Computed values

Q: What does r2SCAN + spin-orbit coupling give for FeNi5Al2 in Pbam?
A: The magnetic polarization J (spin only) is 0.53 T.

Q: What does r2SCAN + spin-orbit coupling give for RuCo3Mn4 in Pmmm?
A: The magnetic polarization J (spin only) is 1.86 T.

Task: estimate the r2SCAN + spin-orbit coupling result for TiMn2CdO6 in R3.
Answer: magnetic polarization J (spin only) 0.85 T

Task: estimate the r2SCAN + spin-orbit coupling result for Ga2CuPd4Cr in P4/mmm.
Answer: magnetic polarization J (spin only) 0.47 T

Task: estimate the r2SCAN + spin-orbit coupling result for FeCoP in Pnma.
Answer: magnetic polarization J (spin only) 0.77 T

Task: estimate the r2SCAN + spin-orbit coupling result for CoFe3Y2 in R-3m.
Answer: magnetic polarization J (spin only) 0.81 T

Task: estimate the r2SCAN + spin-orbit coupling result for ScCo4Sn4Ge2 in I-42m.
Answer: magnetic polarization J (spin only) 0.07 T

Q: What does r2SCAN + spin-orbit coupling give for Fe4Hf5Sc in P4/mmm?
A: The magnetic polarization J (spin only) is 0.23 T.

Task: estimate the r2SCAN + spin-orbit coupling result for Rh9Fe2Mn in P4/mmm.
Answer: magnetic polarization J (spin only) 0.36 T

Q: What does r2SCAN + spin-orbit coupling give for IrNiCo2Sc4 in R-3m?
A: The magnetic polarization J (spin only) is 0.12 T.

Task: estimate the r2SCAN + spin-orbit coupling result for CrNi2 in I4/mmm.
Answer: magnetic polarization J (spin only) 0.19 T

Task: estimate the r2SCAN + spin-orbit coupling result for GaRu5Mg2Si2 in P4/mbm.
Answer: magnetic polarization J (spin only) 0.17 T

Task: estimate the r2SCAN + spin-orbit coupling result for HfCrCa2O6 in P2_1/c.
Answer: magnetic polarization J (spin only) 0.20 T

Q: What does r2SCAN + spin-orbit coupling give for Co5W in P-62m?
A: The magnetic polarization J (spin only) is 1.10 T.

Task: estimate the r2SCAN + spin-orbit coupling result for Hf2FeNi in P4/mmm.
Answer: magnetic polarization J (spin only) 0.19 T

Task: estimate the r2SCAN + spin-orbit coupling result for NiVLaP2 in I-4m2.
Answer: magnetic polarization J (spin only) 0.27 T

Q: What does r2SCAN + spin-orbit coupling give for AlPtRhNi in I-4m2?
A: The magnetic polarization J (spin only) is 0.32 T.

When LuFe2 (Fd-3m) is measured, the saturation moment per atom is 1 μB (upper end of the range 2.85-3.00 quoted from two earlier measurements).
Task: estimate the r2SCAN + spin-orbit coupling result for C15 LuFe2 in Fd-3m.
Answer: magnetic polarization J (spin only) 0.92 T

Q: What does r2SCAN + spin-orbit coupling give for FeNi6Ag in P4/mmm?
A: The magnetic polarization J (spin only) is 0.88 T.

Task: estimate the r2SCAN + spin-orbit coupling result for SnV2Nb in Ama2.
Answer: magnetic polarization J (spin only) 0.18 T

Task: estimate the r2SCAN + spin-orbit coupling result for Mn3RuS6 in R-3.
Answer: magnetic polarization J (spin only) 0.74 T

Q: What does r2SCAN + spin-orbit coupling give for Ir2FeV in P4/mmm?
A: The magnetic polarization J (spin only) is 0.42 T.

Q: What does r2SCAN + spin-orbit coupling give for CuNi12Mn3 in P4/mmm?
A: The magnetic polarization J (spin only) is 1.22 T.

In the lab, NiMnSi (Pnma) shows a saturation moment per atom of 0.773 μB (300 K, at 20 kOe).
Q: What does r2SCAN + spin-orbit coupling give for NiMnSi in P-62m?
A: The magnetic polarization J (spin only) is 1.05 T.

Experimentally, FeNi2 (alloy, Fm-3m) has a saturation moment per atom of 1.444 μB (2 K, SQUID).
Task: estimate the r2SCAN + spin-orbit coupling result for FeNi2 in Immm.
Answer: magnetic polarization J (spin only) 1.48 T

Task: estimate the r2SCAN + spin-orbit coupling result for Nb3Cr2Ru in P4/mmm.
Answer: magnetic polarization J (spin only) 0.10 T

Task: estimate the r2SCAN + spin-orbit coupling result for LaFe3Si2 in P63/mmc.
Answer: magnetic polarization J (spin only) 0.75 T

Task: estimate the r2SCAN + spin-orbit coupling result for SrCa2Ni9 in R-3m.
Answer: magnetic polarization J (spin only) 0.20 T

Q: What does r2SCAN + spin-orbit coupling give for Ba3Cu3Sc4O12 in I4/mcm?
A: The magnetic polarization J (spin only) is 0.12 T.

Q: What does r2SCAN + spin-orbit coupling give for VCrRuGe in F-43m?
A: The magnetic polarization J (spin only) is 0.22 T.

Q: What does r2SCAN + spin-orbit coupling give for Zn3CrZr4 in P4/mmm?
A: The magnetic polarization J (spin only) is 0.12 T.

Q: What does r2SCAN + spin-orbit coupling give for Y2Co5Ni5 in Pmmm?
A: The magnetic polarization J (spin only) is 0.75 T.